Computed values

| Crystal | Symmetry | experimental value | Functional | Bulk modulus B [GPa] |
|---|---|---|---|---|
| Cs2K2HgSb2 | R-3m | - | r²SCAN | 12 |
| SrPdAgGa2 | P4/nmm | - | r²SCAN | 68 |
| CGeSi4 | Imm2, #44 | - | PBEsol | 110 |
| InSe3Si | R-3, #148 | - | r2SCAN+rVV10 | 33 |
| MgN4Zr3 | I4/mmm, #139 | - | r²SCAN | 240 |
| SrPtIr2O6 | Cmmm | - | r²SCAN | 217 |
| TiMnCoSi | F-43m | - | r²SCAN | 239 |
| ThNi2Al | P63/mmc | - | r²SCAN | 119 |
| Al2Si2Sr | Pnma, #62 | Al2Si2Sr (alpha, trigonal CaAl2Si2-type, P-3m1): bulk modulus 64 GPa (powder, 300 K, high-pressure synchrotron XRPD) | r²SCAN | 65 |
| Cs2KNa3Rb2S4 | Fmm2, #42 | - | MACE-MPA-0+D3(BJ) (machine-learned potential) | 21 |
| IrLa2O2P2Pd | P-4m2, #115 | - | r²SCAN | 101 |
| AlFe2Y2 | Immm, #71 | - | r²SCAN | 70 |
| GaMo2Ti3 | P4/mmm, #123 | - | r²SCAN | 157 |
| Al2PAs | R-3m | - | PET-OMat-S+D3(BJ) (machine-learned potential) | 71 |
| Cs2KCrBrCl5 | I4mm | - | SevenNet-l3i5 (machine-learned potential) | 16 |
| AgInLa2 | P4/mmm, #123 | - | r²SCAN | 52 |